Computed values

At the PBEsol level, Y6InBiO2 (Fm-3m, No. 225) shows a V/N of 21.3 Å³/atom. At the r²SCAN level, TaMoAs4 (Cm, No. 8) shows a V/N of 17.6 Å³/atom. According to WC, RbTcF6 (Fm-3m, No. 225) ((110) in-plane biaxial strain of +3%) has a V/N of 25.8 Å³/atom. According to r²SCAN, Cs5Nb12O32 (P2/m, No. 10) has a V/N of 16.6 Å³/atom. According to r²SCAN, Ca2MgGa2 (C2/m) has a V/N of 25.3 Å³/atom. At the r²SCAN level, NaReSiO6 (C2/c, No. 15) shows a V/N of 14.7 Å³/atom. According to r2SCAN+rVV10, AgCrTe2 (R3m, No. 160) has a V/N of 25.8 Å³/atom. At the PET-OMat-S (machine-learned potential) level, LiSmTe2 (R-3m) shows a V/N of 29.9 Å³/atom. According to r²SCAN, Li3USn2S6 (C2/m, No. 12) has a V/N of 21.6 Å³/atom. According to r²SCAN, CaLa2Bi2HfO4 (Amm2, No. 38) has a V/N of 21.3 Å³/atom. According to PBEsol, KNa2NiO2 (I4/mmm, No. 139) has a V/N of 16.1 Å³/atom. According to rSCAN, KPtF3 (Pm-3m, No. 221) has a V/N of 16.0 Å³/atom. According to PBEsol, Sc2AsTe (P63/mmc, No. 194) has a V/N of 22.0 Å³/atom. According to r²SCAN, Ba2CuZn (R3m, No. 160) (P = 3 GPa) has a V/N of 31.9 Å³/atom. At the PET-MAD-S 1.6 (machine-learned potential) level, LaYPtZn (Amm2, No. 38) shows a V/N of 24.4 Å³/atom. According to r²SCAN, CsNa2SbSe4 (I-42m, No. 121) (-0.8% axial strain in the [100] direction) has a V/N of 33.8 Å³/atom. According to r2SCAN+rVV10, Nb4P3N (P-31m, No. 162) has a V/N of 14.7 Å³/atom. According to r2SCAN+D4, Zr2SBr2 (R-3m, No. 166) has a V/N of 22.2 Å³/atom. According to LDA, GaAl5P6 (P-4m2, No. 115) has a V/N of 20.1 Å³/atom. According to r2SCAN+rVV10, NBrCl (P-1, No. 2) has a V/N of 26.3 Å³/atom. At the LDA level, Bi4Sb2S3 (P-3m1, No. 164) ((0001) in-plane biaxial strain of +0.75%) shows a V/N of 27.0 Å³/atom. According to PET-MAD-S 1.6 (machine-learned potential), CaPb2SnTe3S (Pm, No. 6) has a V/N of 32.3 Å³/atom. According to r²SCAN, SrAg4Sb2 (R-3m, No. 166) has a V/N of 23.6 Å³/atom. Experiment gives it a volume of 23.19 Å³/atom (295 K, diffraction). According to r²SCAN, the random-alloy phase of InAlO3 (R-3c, No. 167) has a V/N of 10.6 Å³/atom.